First-principles data

- manganese palladium telluride (MnPdTe<sub>2</sub>) [#160]: r2SCAN+rVV10 states at the Fermi level per eV per atom of its element (Mn 3d) 0.23, states at the Fermi level per eV per atom of its element (Pd 4d) 0.35, states at the Fermi level per eV per atom of its element (Te 5s) 0.010, states at the Fermi level per eV per atom of its element (Te 5p) 0.47
- amorphous O<sub>60</sub>Al<sub>40</sub>, Ag interstitial, mean of the individual site values: HSE06 (remark: this method failed its lab check; a learned potential made the glass; only 3 of 6 sites gave a value) effective correlation energy U (charge +2) 0.65 eV
- barium magnesium indium germanide (Ba<sub>2</sub>MgIn<sub>3</sub>Ge<sub>4</sub>) [#115]: r2SCAN states at the Fermi level 0.26 per eV per atom
- intermetallic Ta<sub>5</sub>Pt [#65]: r2SCAN energy of formation -0.25 eV per atom
- Ti<sub>4</sub>Pt<sub>4</sub>Si<sub>3</sub>Ge [#215]: r2SCAN energy of formation -1.05 eV per atom
- palladium aluminum silicide (Pd<sub>8</sub>AlSi<sub>2</sub>) [#12]: r2SCAN (remark: metallic, and in good metals electrons carry most of the heat) bulk over shear modulus 4.31, longitudinal sound speed 4.79 km/s, transverse sound speed 2.02 km/s, mean sound speed 2.28 km/s, Debye temperature 279 K, minimum lattice thermal conductivity 0.83 W/(m K)
- intermetallic Nb<sub>14</sub>PtSn [#65]: r2SCAN permittivity at 633 nm (ε1) -8.1, permittivity at 633 nm (ε2) 26
- Cu<sub>2</sub>O(SeO<sub>3</sub>)-II, for T = 300 K: r2SCAN lattice thermal conductivity within one 100 nm grain (a) 2.7 W/(m K), lattice thermal conductivity within one 100 nm grain (b) 3.1 W/(m K), lattice thermal conductivity within one 100 nm grain (c) 2.2 W/(m K)
- Ti5Si3O [P63/mcm]: r2SCAN resistivity times mean free path along worst axis 31.8 ×10⁻¹⁶ Ω m²
- barium neodymium gallium oxide (BaNdGaO<sub>4</sub>) [#19]: r2SCAN volume 14.8 Å³ per atom [lab value: volume 14.85 Å³/atom (diffraction)]
- barium nickel silicide (Ba<sub>2</sub>NiSi<sub>3</sub>) [#25]: SevenNet-l3i5 (machine-learned potential) bulk modulus 54 GPa
- titanium nickel ruthenium antimonide (Ti<sub>2</sub>NiRuSb<sub>2</sub>) [#122], holes: r2SCAN with spin–orbit coupling (remark: The undoped crystal's own electrons and holes change the coefficient by 10 μV/K or more up to 10¹⁹ per cm³ at 600 K and up to 10²⁰ at 900 K, and the second set's often at heavier doping and lower temperature too. Those values, of which some even have their sign reversed, hang on the gap, and on giving electrons and holes the same relaxation time. HSE06 gives these bands a gap of 0.75 eV) Seebeck coefficient at 600 K (doping 1e+18 per cm³) 178 μV/K, Seebeck coefficient at 600 K (doping 1e+19 per cm³) 440 μV/K, Seebeck coefficient at 600 K (doping 1e+20 per cm³) 282 μV/K, Seebeck coefficient at 600 K (doping 1e+21 per cm³) 152 μV/K
- intermetallic Ca<sub>3</sub>Mg<sub>3</sub>Ga<sub>8</sub> [#71]: r2SCAN reflectance (450 nm) 65 %, reflectance (550 nm) 61 %, reflectance (633 nm) 58 %, reflectance (650 nm) 58 %
- Pnma NiSi(001) on Pca21 ZrO2(100): r2SCAN+rVV10 shortest distance across 1.71 Å, interface dipole 0.31 eV
- KTaTeO<sub>6</sub> [#163]: r2SCAN electron mass (in the ab plane) 0.53 m_e
- Ba2Zn2In [C2/m]: r2SCAN mean Bader charge (Ba) 1.08 e, mean Bader charge (Zn) -0.72 e, mean Bader charge (In) -0.74 e
- tin selenide (SnSe) [#87], (001) biaxial strain, ε<sub>∥</sub> = +1.6%, ε<sub>⊥</sub> = 0: HSE06 mean distance to the nearest neighbour 2.705 Å, shortest distance from Se to its first shell of neighbours 2.705 Å, longest distance from Se to its first shell of neighbours 3.323 Å
- NdIrSi3 [I4mm]: SevenNet-0 (machine-learned potential) lowest optical phonon at the zone centre (negative if imaginary) 71.40 cm⁻¹
- Mg2RhB6 [Pbam]: r2SCAN states at the Fermi level per eV per atom of its element (Rh 4d) 0.15, states at the Fermi level per eV per atom of its element (B 2p) 0.069
- La<sub>2</sub>GeMoO<sub>8</sub> [#82]: r2SCAN energy above hull 0.0 meV/atom, cohesive energy 6.21 eV/atom, density 5.82 g/cm³
- delta-Al(OH)<sub>3</sub>: r2SCAN electron Frohlich coupling 1.73, electron polaron binding 176 meV, electron polaron mass 0.60 m_e, mean longitudinal polar phonon 100 meV
- intermetallic Ti<sub>2</sub>CoCu [#225]: r2SCAN volume 13.9 Å³ per atom
- barium selenide (Ba<sub>2</sub>Se<sub>3</sub>) [#36]: HSE06 computed least direct gap 2.10 eV, computed band gap with spin-orbit coupling 2.09 eV
- CaAl2O4 [P63]: r2SCAN (remark: signs depend on the cell's orientation) second-harmonic coefficient (d33) 0.37 pm/V, second-harmonic coefficient (d31) 0.00 pm/V
- intermetallic RhPd<sub>2</sub>Ag [#166]: r2SCAN width of hyperbolic range 0.00 eV, mean interband ε2 from 800 to 2500 nm 50
- intermetallic Pd<sub>5</sub>PtGa<sub>2</sub> [#55]: r2SCAN plasma frequency 4.36 eV, rms Fermi velocity 3.58 ×10⁵ m/s, resistivity times mean free path 10.7 ×10⁻¹⁶ Ω m², lowest plasma frequency 4.15 eV, highest plasma frequency 4.52 eV, resistivity times mean free path along best axis 10.1 ×10⁻¹⁶ Ω m²
- BaAgF6 [P-1]: r2SCAN nearest neighbours (Ag–F) 1.93 Å, nearest neighbours (Ba–F) 2.73 Å
- strontium hafnium tantalum oxide (Sr<sub>2</sub>HfTaO<sub>6</sub>) [#225]: r2SCAN interband ε2 (3 eV) 0.22, interband ε2 (5 eV) 0.17
- intermetallic Mg<sub>2</sub>TiIr<sub>2</sub> [#65]: r2SCAN field gradient Vzz (Mg) 1.01 ×10²¹ V/m², field gradient's asymmetry (Mg) 0.56, quadrupole coupling size (Mg) 4.88 MHz, highest NQR line (Mg) 1.39 MHz, field gradient Vzz (Ti) 0.47 ×10²¹ V/m², field gradient's asymmetry (Ti) 0.51
- intermetallic SrLa<sub>2</sub>Mg [#99]: r2SCAN net moment 0.14 μB per atom
- manganese gallium selenide (Mn<sub>2</sub>Ga<sub>2</sub>Se<sub>5</sub>) [#164], for T = 600 K: r2SCAN+rVV10 frequency below which heat is carried in 100 nm grains (50%) 52 cm-1, frequency below which heat is carried in 100 nm grains (90%) 105 cm-1
- MgVO3 [Cmcm], Ti substituting for V, 1 in 6: PBEsol substitution energy -1.99 eV